First-principles data

Q: What does r²SCAN+rVV10 and r²SCAN give for beta-BiCsS₂?
A: The Fröhlich coupling constant α for electrons is 2.80, the electron polaron binding energy is 59 meV, the Fröhlich electron-phonon coupling parameter for holes is 3.91, the polaron binding energy for holes is 86 meV and the polaron mass for holes is 3.6 m0.

Q: What does HSE06 give for Rh₅Ta₃ in Cmmm (-1.6% (001) biaxial strain) (remark: without LO-TO splitting)?
A: The highest phonon wavenumber at q = 0 (without LO–TO splitting) is 232 cm^-1.

Task: estimate the r2SCAN result for Mn₄NbTi₃ in Pmmm.
Answer: local magnetic moment on Nb -0.43 Bohr magnetons

Q: What does r2SCAN give for HfZrO4 in P21/c?
A: The average on-site force constant of Hf is 340 N/m, the average on-site force constant of Zr is 323 N/m and the average on-site force constant of O is 204 N/m.

Q: What does r²SCAN and HSE06 give for IrZnSr₂O₆ in I4/m?
A: The electronic part of the relative permittivity (εel) is 5.58, the ionic contribution to the dielectric constant is 17.8, the refractive index is 2.36, the optical birefringence is 0.017, the optical reflectivity at photon energies below Eg is 0.164 and the electronic polarisability is 17.8 Å³ per formula unit.

Q: What does HSE06 give for PbSe₂O₆ in P2₁/c?
A: The calculated band-gap energy is 2.71 eV.

Task: estimate the r2SCAN result for NbTaO₅ in P2₁/c.
Answer: me*[010] 0.65 m0, effective mass mn* for electrons 4° away from the c axis 1.1 m0 and conduction-band effective mass 4° off the bc-plane normal 1.4 m0

Task: estimate the r2SCAN result for TaTi₂O₂N in C2/m.
Answer: elastic shear modulus 133 GPa and Young's modulus 336 GPa

Q: What does r2SCAN give for La2RuAg in Amm2?
A: The interband contribution to ε2 at 3 eV is 12 and the interband contribution to ε2 at 5 eV is 5.2.

Task: estimate the isotropic Eliashberg theory in r²SCAN result for Re₂YSiC in Pnma.
Answer: Tc (iso. Eliashberg, r2SCAN) 0.0 K

Task: estimate the PBEsol result for anatase TiO2 in I41/amd.
Answer: mean atomic volume 11.3 Å³ per atom
In the lab, it shows a volume of 11.36 Å³/atom (diffraction).

Q: What does r2SCAN give for YVPt6 in P4/mmm?
A: The density of states at the Fermi energy including spin-orbit interaction is 0.62 per eV per atom and the cohesion energy calculated with SO coupling is 5.70 eV per atom.

Q: What does r²SCAN+rVV10 give for Ca₂BaSe₃ in P-3m1 (at T = 600 K)?
A: The a-axis lattice thermal conductivity of a single 100 nm grain is 2.1 W/m·K, the phonon thermal conductivity in the b direction inside one 100 nm grain is 2.1 W/m·K and the intragranular κ_lat along the c axis (grain size 100 nm) is 1.6 W/m·K.

Q: What does r2SCAN give for TaAlBa₂O₆(100) surface in Fm-3m?
A: The surface energy per unit area is 1.31 J m⁻².

Task: estimate the r2SCAN result for GaAuZr₂ in P4/mmm.
Answer: ε1 at 633 nm -0.17 and imaginary part of the dielectric function at 633 nm 21

Q: What does r2SCAN give for Ni₈Pt₂Co in C2/m ((010) in-plane biaxial strain of +1%, no out-of-plane cell relaxation)?
A: The electronic DOS in a window of about ±0.4 eV centered on the Fermi energy is 1.084 states/eV per atom, the spin polarization ratio near the Fermi energy is -70.86 % and the largest on-site spin moment is 2.056 Bohr magnetons.